Computed values

- CaGa2Bi2O7 (space group R32): SevenNet-l3i5 (machine-learned potential) volume 16.9 Å³/atom
- Ru2AuAl3 (space group Cmmm): PET-OMAD-S (machine-learned potential) volume 13.7 Å³/atom
- AgHg2InSeS3 (space group Cm): PET-OMat-S (machine-learned potential) volume 27.0 Å³/atom
- PuGeF6 (space group R-3m): r²SCAN+U volume 20.9 Å³/atom
- Mn3O5F (space group C2/m): r²SCAN+U volume 9.8 Å³/atom
- Co8RhPt (space group P4/m): r²SCAN volume 11.8 Å³/atom
- Ir2NiCuAl2 (space group P4mm): GGA-PBEsol volume 12.6 Å³/atom
- YInCu2Te4 (space group P2/m): r²SCAN+D3(BJ)-ATM volume 27.6 Å³/atom
- PbS3 (space group P21/m), at 1.5 GPa: r²SCAN+rVV10 volume 23.8 Å³/atom
- NbZr2Zn3 (space group P4/mmm): SevenNet-l3i5 (machine-learned potential) volume 18.0 Å³/atom
- WCuSi (space group Cmcm): r²SCAN volume 12.6 Å³/atom
- Y2C electride (space group R-3m): SCAN volume 23.1 Å³/atom; vs measured: volume = 22.71 Å³/atom (diffraction)
- Li3AcP2 (space group P-3m1): GGA-PBEsol volume 18.4 Å³/atom
- La4BiS7 (space group P-4m2), at 1 GPa: PET-OMat-S (machine-learned potential) volume 23.8 Å³/atom
- C4H8N10O8 (space group P-1), external pressure of 1 GPa: HSE06+D3(BJ) (remark: doubtful: the cell isn't fully relaxed) volume 9.3 Å³/atom; vs measured: C4H8N10O8 (P-1) at ambient pressure: volume = 9.79 Å³/atom (296 K, diffraction)
- KReH2Cl8 (space group P-1): r²SCAN+rVV10 volume 22.7 Å³/atom
- LaPdBi (space group F-43m): revPBE+D3 volume 26.5 Å³/atom
- In3AlP3N (space group Pmm2): HSE volume 21.0 Å³/atom
- Hf3TiBi2As2 (space group P-6m2): GGA-PBEsol volume 21.2 Å³/atom
- Na3TaSe3S (space group Cm): HSE volume 31.5 Å³/atom
- Ca2IrPtZn (space group Cm): PET-OMAD-S (machine-learned potential) volume 20.0 Å³/atom
- Xe (space group Fmmm): vdW-DF3-opt2 volume 62.7 Å³/atom
- Eu2SI (space group R-3m): r²SCAN+rVV10 volume 29.1 Å³/atom
- Ta2PtAl3 (space group R-3m): HSEsol+SOC volume 15.1 Å³/atom